Simulation summary

r2SCAN meta-GGA gives WMoPt2 (space group Pmmm) a lowest zone-center optical phonon frequency (negative if imaginary) of 95.43 cm^-1, a coefficient of linear expansion at 300 K averaged over the three principal axes of 8.152 ppm/K, a Grüneisen coefficient at a temperature of 300 K of 2.827, a Cp(300 K) of 99.96 J/(mol K) and a standard entropy at 298.15 K of 148.48 J/(mol K).
In experiments on CaSiO3 (wollastonite, P-1), the heat capacity is 86.5 J/(mol K) (292 to 324 K, mean over 19-51 C, natural mineral). r2SCAN meta-GGA predicts that pseudowollastonite (CaSiO3) (space group C2/c) has a CV at 50 K of 12.5 J/(mol K), a CV at 100 K of 36.5 J/(mol K), a CV at 200 K of 68.0 J/(mol K), a CV at 298 K of 85.5 J/(mol K), a CV at 600 K of 110.0 J/(mol K) and a CV at 1000 K of 118.5 J/(mol K).
r2SCAN meta-GGA predicts that intermetallic Hf6CoBi2 (space group P-62m) has a CV at 50 K of 102.6 J/(mol K), a CV at 100 K of 176.4 J/(mol K), a CV at 200 K of 210.6 J/(mol K), a CV at 298 K of 217.8 J/(mol K), a CV at 600 K of 223.2 J/(mol K) and a CV at 1000 K of 224.1 J/(mol K).
r2SCAN meta-GGA gives intermetallic Sc6ZrSn (space group P4/mmm) an energy above the hull (EAH) of 95 meV atom⁻¹, an atomization energy per atom of 4.30 eV per atom, a N(EF) of 0.88 per eV per atom, a γ_band of 16.56 mJ/(mol K²), a mass density of 4.17 g cm⁻³ and a ΔEf with SOC of -0.163 eV per atom.
r2SCAN meta-GGA gives the barium lanthanum platinum germanide BaLaPt4Ge4 (space group Pm) an energy above the hull (EAH) of 31 meV atom⁻¹, an atomization energy per atom of 5.34 eV per atom, a N(EF) of 0.48 per eV per atom, a γ_band of 11.4 mJ/(mol K²), a mass density of 11.05 g cm⁻³ and a ΔEf with SOC of -0.898 eV per atom.
r2SCAN meta-GGA gives the titanium platinum antimonide Ti6PtSb2 (space group P-62m) an energy above the hull (EAH) of 29 meV atom⁻¹, an atomization energy per atom of 4.93 eV per atom, a N(EF) of 0.77 per eV per atom, a γ_band of 16.29 mJ/(mol K²), a mass density of 7.41 g cm⁻³ and a ΔEf with SOC of -0.618 eV per atom.
In the lab, La7Pd3 (P63mc) shows a Sommerfeld coefficient of 50.2 mJ/(mol K²) (above 1.45 K, from the normal-state heat capacity, on a polycrystal). r2SCAN meta-GGA predicts that La7Pd3 (space group P63mc) has an energy above the hull (EAH) of 0.0 meV atom⁻¹, an atomization energy per atom of 4.52 eV per atom, a N(EF) of 1.04 per eV per atom, a γ_band of 24.6 mJ/(mol K²) and a mass density of 6.96 g cm⁻³.
r2SCAN meta-GGA predicts that Zr4W2C3P3 (space group C2/c) has an energy above the hull (EAH) of 95 meV atom⁻¹, an atomization energy per atom of 6.88 eV per atom, a N(EF) of 0.27 per eV per atom, a γ_band of 7.7 mJ/(mol K²), a mass density of 8.23 g cm⁻³ and a ΔEf with SOC of -0.900 eV per atom.
r2SCAN, harmonic, at constant volume predicts that intermetallic VW (space group Pm-3m) has a molar heat capacity at constant volume at 298 K (harmonic, r²SCAN) of 45.6 J/(mol K).
r2SCAN+rVV10 predicts that spinel CdSc2Se4 has a CV at 50 K of 58.8 J/(mol K), a CV at 100 K of 116.9 J/(mol K), a CV at 200 K of 155.4 J/(mol K), a CV at 298 K of 165.2 J/(mol K), a CV at 600 K of 172.2 J/(mol K) and a CV at 1000 K of 173.6 J/(mol K).
r2SCAN meta-GGA gives Au3In in which lead replaces 2 of 6 indium atoms (remark: it fails the test of stability) a volume change relative to the constituent elements of -2.26 %, a formation enthalpy of -0.0934 eV/atom and a signed distance to the convex hull of competing phases (negative if stable) of 0.018 eV/atom.
PET-OMAD-S (machine-learned potential) predicts that intermetallic MgNi3Sc4 (space group Im-3m) has a coefficient of linear expansion at 300 K averaged over the three principal axes of 14.68 ppm/K, a Grüneisen coefficient at a temperature of 300 K of 1.749, a Cp(300 K) of 191.28 J/(mol K) and a standard entropy at 298.15 K of 269.92 J/(mol K).
PBEsol+DMFT gives intermetallic BaY3Ru(001) surface (space group Pmma) (6.6 Å film) a coefficient of the T-linear term in the electronic heat capacity of 19.185 mJ/(mol K²).
r2SCAN+U predicts that Zn2NiPoO6 (space group C2/c) has an energy above the hull (EAH) of 64 meV atom⁻¹, a N(EF) of 0.04 per eV per atom, a γ_band of 0.9 mJ/(mol K²), a mass density of 7.16 g cm⁻³ and a ΔEf with SOC of -1.161 eV per atom.
PBEsol+DMFT predicts that the nickel gallium oxide NiGaO3 (space group P63/mmc) (-0.5% biaxial strain in the (11-20) plane) has a coefficient of the T-linear term in the electronic heat capacity of 37.515 mJ/(mol K²).
r2SCAN meta-GGA predicts that intermetallic NbCo4Ir (space group F-43m) has an energy above the hull (EAH) of 16 meV atom⁻¹, an atomization energy per atom of 5.59 eV per atom, a N(EF) of 0.81 per eV per atom, a γ_band of 11.46 mJ/(mol K²), a mass density of 11.64 g cm⁻³ and a ΔEf with SOC of -0.182 eV per atom.
r2SCAN meta-GGA gives intermetallic Sc3TaRh12 (space group P4/mmm) an energy above the hull (EAH) of 9 meV atom⁻¹, an atomization energy per atom of 5.98 eV per atom, a N(EF) of 0.86 per eV per atom, a γ_band of 32.3 mJ/(mol K²), a mass density of 10.94 g cm⁻³ and a ΔEf with SOC of -0.642 eV per atom.
PBEsol+DMFT predicts that intermetallic RhNi4Cu4 (space group I4/mmm) has a coefficient of the T-linear term in the electronic heat capacity of 55.611 mJ/(mol K²).
PBEsol+DMFT predicts that the indium titanium zinc nitride In2TiZnN (space group P4/mmm) has a coefficient of the T-linear term in the electronic heat capacity of 10.600 mJ/(mol K²).
r2SCAN meta-GGA predicts that BaCu2Sb2 (space group P4/nmm) has an energy above the hull (EAH) of 0.0 meV atom⁻¹, an atomization energy per atom of 3.53 eV per atom, a N(EF) of 0.32 per eV per atom, a γ_band of 3.75 mJ/(mol K²), a mass density of 7.14 g cm⁻³ and a ΔEf with SOC of -0.546 eV per atom.
r2SCAN+rVV10 predicts that amorphous Si0.95B0.05O0.625N0.9 (remark: a learned potential made the glass) has a vibrational entropy at 300 K of 1.29 k_B per atom and a zero-point energy per atom of 111 meV atom⁻¹.
r2SCAN+U predicts that LiEuUF8 (space group I-4) has an energy above the hull (EAH) of 46 meV atom⁻¹, a N(EF) of 0.93 per eV per atom, a γ_band of 24.2 mJ/(mol K²), a mass density of 5.82 g cm⁻³ and a DOS at the Fermi level (SOC included) of 0.95 per eV per atom.
PBEsol+DMFT predicts that intermetallic TiCu2Ga (space group Fm-3m) has a coefficient of the T-linear term in the electronic heat capacity of 4.580 mJ/(mol K²).
r2SCAN+rVV10 gives amorphous As44Ge22Se34 (remark: a learned potential made the glass) a vibrational entropy at 300 K of 4.63 k_B per atom and a zero-point energy per atom of 28.6 meV atom⁻¹.
r2SCAN meta-GGA gives intermetallic LaY2Rh9 (space group R-3m) an energy above the hull (EAH) of 0.0 meV atom⁻¹, an atomization energy per atom of 5.69 eV per atom, a N(EF) of 0.91 per eV per atom, a γ_band of 25.8 mJ/(mol K²) and a mass density of 9.88 g cm⁻³.
r2SCAN+U+rVV10 predicts that the cesium copper molybdenum bromide CsCu2MoBr8 (space group C2/m) has an energy above the hull (EAH) of 105 meV atom⁻¹, a N(EF) of 0.25 per eV per atom, a γ_band of 7.1 mJ/(mol K²) and a mass density of 4.41 g cm⁻³.
Measurements on MgAl2O4 (spinel, Fd-3m) find a heat capacity of 113 J/(mol K). a learned potential, harmonic, at constant volume, without any electrons' part, on a structure that the potential relaxed and DFT didn't gives CaFe2O4-type MgAl2O4 (element: Mg) a MLIP harmonic CV(298 K) of 115.5 J/(mol K).
r2SCAN meta-GGA predicts that the strontium ruthenium iridium arsenide SrRuIrAs2 (space group I-4m2) has an energy above the hull (EAH) of 0.0 meV atom⁻¹, an atomization energy per atom of 4.96 eV per atom, a N(EF) of 0.36 per eV per atom, a γ_band of 4.25 mJ/(mol K²), a mass density of 8.73 g cm⁻³ and a ΔEf with SOC of -0.753 eV per atom.
r2SCAN+rVV10 predicts that Nb2PTe2 (space group R-3m) has an energy above the hull (EAH) of 42 meV atom⁻¹, an atomization energy per atom of 5.16 eV per atom, a N(EF) of 0.41 per eV per atom, a γ_band of 4.80 mJ/(mol K²), a mass density of 6.77 g cm⁻³ and a ΔEf with SOC of -0.734 eV per atom.
r2SCAN+rVV10 gives the lanthanum tin nitride La3SnN (space group P63/mmc) an energy above the hull (EAH) of 35 meV atom⁻¹, an atomization energy per atom of 5.34 eV per atom, a N(EF) of 0.62 per eV per atom, a γ_band of 7.30 mJ/(mol K²), a mass density of 6.88 g cm⁻³ and a ΔEf with SOC of -1.151 eV per atom.
r2SCAN meta-GGA gives intermetallic YNi2Al (space group P63/mmc) an energy above the hull (EAH) of 5 meV atom⁻¹, an atomization energy per atom of 4.81 eV per atom, a N(EF) of 0.52 per eV per atom, a γ_band of 4.88 mJ/(mol K²) and a mass density of 5.86 g cm⁻³.
PBEsol+DMFT gives intermetallic PdCo4Ag (space group F-43m) a coefficient of the T-linear term in the electronic heat capacity of 226.50 mJ/(mol K²).